First-principles data

At the r²SCAN level, MgPtSc2O6 in R-3 shows an average Mg vibrational frequency ωav of 327 1/cm, an average Pt vibrational frequency ωav of 200 1/cm, an average Sc vibrational frequency ωav of 280 1/cm and an average O vibrational frequency ωav of 462 1/cm.
According to r²SCAN, Ca2ScNbO6 in P2_1/c, #14 has an effective electron mass in the b direction of 1.0 mₑ, an electron effective mass in a direction tilted 20 degrees from the perpendicular to the ab plane of 1.1 mₑ and an electron effective mass along a direction 15° from [10−1] of 1.2 mₑ.
According to r²SCAN, K2SrNb6Cl18 in R-3, #148 has an averaged K self-IFC of 11 N/m, an averaged Sr self-IFC of 71 N/m, an averaged Nb self-IFC of 298 N/m and an averaged Cl self-IFC of 93 N/m.
According to r²SCAN, La4AgIn3 in P4/mmm, #123 has an optical absorption per unit volume of a small spherical particle in water between 400 and 700 nm of 20 μm²/μm³ and an optical absorption per unit volume of a small spherical particle in water between 700 and 1350 nm of 5.1 μm²/μm³.
At the r²SCAN level, Li3CuS2 in Ibam shows a Cu 3d PDOS per atom integrated over occupied states of 9.7, a normalized first moment of the occupied Cu 3d projected density of states about the VBM of -1.56 eV, a S 3p PDOS per atom integrated over occupied states of 5.3 and a normalized first moment of the occupied S 3p projected density of states about the VBM of -2.74 eV.
At the r2SCAN with HSE06 band edges level, In(i) in InN (μi fixed by the host's decomposition phases) (remark: further charges may be stable) shows a defect formation energy at the valence band maximum (q = +1) of 2.12 eV and a defect formation energy at the valence band maximum (q = 0) of 2.79 eV.
According to N12, Ni3Sn4 in C2/m has a formation energy per atom of -0.40 eV per atom. Experiment gives Ni3Sn4 (C2/m) a formation enthalpy of -168 kJ/mol, or -0.2487 eV/atom (solution calorimetry in liquid tin).
At the r²SCAN level, Y2GeS in I41/amd shows a CIE L* of 66, a CIELAB a* (+ red, − green) of 1, a CIE 1976 b* coordinate of 0.00 and a metric chroma C*ab of 1.
At the r2SCAN+U level, CeCmZr2O7 in Imma shows a DOS effective mass md* of the conduction band of 0.74 mₑ, an electron effective density of states (Nc) at 300 K of 1.6e+19 per cm³, an energy difference from the first conduction band to the next with the same spin of 0.51 eV, a hole density-of-states effective mass of 20 mₑ, an effective DOS Nv (T = 300 K) of 2.3e+21 per cm³ and a separation of the two highest valence bands in the VBM spin channel of 1.83 eV.
According to r2SCAN+rVV10, Sn-Al-Ga-O glass (cation ratio Sn:Al:Ga = 39:31:30) (remark: a learned potential made the glass) has a Cahill–Pohl κ_min at 300 K of 1.1 W/m-K, a high-temperature amorphous limit of thermal conductivity (Cahill–Pohl) of 1.3 W/m-K, a longitudinal sound velocity vl of 5.90 km/s and a shear wave speed of 3.12 km/s.
According to HSE, P(S) in beta-SnS in Cmcm, #63 (remark: By its imaginary polar vibration the perfect crystal would distort at 0 K, and these numbers are for the undistorted form) has a transition level ε(-/0) measured from the VBM of 0.00 eV and a transition level ε(-/0) measured down from the CBM of 0.57 eV.
At the r²SCAN level, Ho14Si3As13 in P-3m1, #164 (remark: 4f moments left out) shows a net magnetization of 0.00 μB/atom.